Computed values

Task: estimate the PBEsol+DMFT result for AgCuO2 (P21/c).
Answer: electronic specific-heat coefficient γ 4.160 mJ/(mol K²)

Q: What does PBEsol+DMFT give for CoCuAl₂ (P4/mmm, #123) (keeping the TiCuAl₂ lattice)?
A: The electronic specific-heat coefficient γ is 12.244 mJ/(mol K²).

Task: estimate the PBEsol+DMFT result for Co₅Rh₂Ni (Cm, #8).
Answer: electronic specific-heat coefficient γ 97.36 mJ/(mol K²)

Q: What does PBEsol+DMFT give for TaMoCo8Al2 (P3m1)?
A: The electronic specific-heat coefficient γ is 68.09 mJ/(mol K²).

Task: estimate the PBEsol+DMFT result for V₄Ru₃Co (P4/mmm, #123).
Answer: electronic specific-heat coefficient γ 63.936 mJ/(mol K²)

Task: estimate the PBEsol+DMFT result for W2NiPt (Pmmm).
Answer: electronic specific-heat coefficient γ 7.384 mJ/(mol K²)

Task: estimate the PBEsol+DMFT result for Ti2In3 (P4/m).
Answer: electronic specific-heat coefficient γ 11.600 mJ/(mol K²)

Q: What does PBEsol+DMFT give for MgSc₃Ru₂ (P4/mmm, #123)?
A: The electronic specific-heat coefficient γ is 9.858 mJ/(mol K²).

Q: What does PBEsol+DMFT give for TaTi₂S₅Se (P3m1, #156)?
A: The electronic specific-heat coefficient γ is 6.138 mJ/(mol K²).

Q: What does PBEsol+DMFT give for Ti3Se2 (I4/mmm)?
A: The electronic specific-heat coefficient γ is 5.745 mJ/(mol K²).

Q: What does PBEsol+DMFT give for Rh₂Al₃ (P-3m1, #164)?
A: The electronic specific-heat coefficient γ is 7.195 mJ/(mol K²).

Task: estimate the PBEsol+DMFT result for Ti₂CrCoPt₂Al₂ (Pmmm, #47) (under uniaxial strain of +1.5% in the [100] direction, other dimensions fixed).
Answer: electronic specific-heat coefficient γ 15.112 mJ/(mol K²)

Q: What does PBEsol+DMFT give for TiGaSi (Cmcm, #63)?
A: The electronic specific-heat coefficient γ is 4.209 mJ/(mol K²).

Q: What does PBEsol+DMFT give for YPdNiIn (F-43m, #216)?
A: The electronic specific-heat coefficient γ is 6.948 mJ/(mol K²).

Q: What does PBEsol+DMFT give for SrCuNiP2 (F222) (F222 order)?
A: The electronic specific-heat coefficient γ is 4.545 mJ/(mol K²).

Task: estimate the PBEsol+DMFT result for Mg₆RuIn₂ (P-62m, #189).
Answer: electronic specific-heat coefficient γ 10.593 mJ/(mol K²)

Q: What does PBEsol+DMFT give for VFe₂Pt₂ (C2/m, #12)?
A: The electronic specific-heat coefficient γ is 51.20 mJ/(mol K²).

Task: estimate the PBEsol+DMFT result for corundum-type V₂O₃ (under uniaxial strain of +3% in the [11-20] direction, other dimensions fixed).
Answer: electronic specific-heat coefficient γ 91.80 mJ/(mol K²)

Q: What does PBEsol+DMFT give for TaW4Mo (P-3m1)?
A: The electronic specific-heat coefficient γ is 5.616 mJ/(mol K²).

Task: estimate the PBEsol+DMFT result for a thin (10-11)-oriented layer of CoNi₂Al₂ (approximately 9 Å thick, indexed in the ordered unit cell, with Si on the outermost Al sites).
Answer: electronic specific-heat coefficient γ 19.930 mJ/(mol K²)

Q: What does PBEsol+DMFT give for the (100) surface of RuB (Immm) (4.3 Å film)?
A: The electronic specific-heat coefficient γ is 4.682 mJ/(mol K²).

Q: What does PBEsol+DMFT give for MoFe₃ (Pmmn, #59)?
A: The electronic specific-heat coefficient γ is 19.992 mJ/(mol K²).

Task: estimate the PBEsol+DMFT result for RhAl₃ (P6₃/mmc, #194).
Answer: electronic specific-heat coefficient γ 1.692 mJ/(mol K²)

Task: estimate the PBEsol+DMFT result for YCo2SiAs (I4mm).
Answer: electronic specific-heat coefficient γ 18.175 mJ/(mol K²)

Q: What does PBEsol+DMFT give for L12 TiIr₃ (Pm-3m, #221) (under 10 GPa pressure)?
A: The electronic specific-heat coefficient γ is 6.632 mJ/(mol K²).

Q: What does PBEsol+DMFT give for Nb2PtPd3 (Pmm2)?
A: The electronic specific-heat coefficient γ is 9.030 mJ/(mol K²).

Q: What does PBEsol+DMFT give for RuCoCuAl (P4mm, #99) (+1.5% [001]/[110] shear strain)?
A: The electronic specific-heat coefficient γ is 19.096 mJ/(mol K²).

Task: estimate the PBEsol+DMFT result for CrCo₃ (I4/mmm, #139) ((001) plane strained biaxially by +1%, remaining dimensions unchanged).
Answer: electronic specific-heat coefficient γ 29.256 mJ/(mol K²)

Task: estimate the PBEsol+DMFT result for ZrTiZnGa (I-4m2, #119) ((001) in-plane biaxial strain of -3.6%).
Answer: electronic specific-heat coefficient γ 9.068 mJ/(mol K²)

Q: What does PBEsol+DMFT give for MoP (I41md)?
A: The electronic specific-heat coefficient γ is 3.462 mJ/(mol K²).
Experiment gives MoP (P-6m2) a Sommerfeld coefficient of 2.38 mJ/(mol K²) (from the heat capacity, on a single crystal).

Q: What does PBEsol+DMFT give for CoAg2Cu3 (P-3m1)?
A: The electronic specific-heat coefficient γ is 55.050 mJ/(mol K²).

Q: What does PBEsol+DMFT give for NbV₃Te₈ (R-3m, #166)?
A: The electronic specific-heat coefficient γ is 61.94 mJ/(mol K²).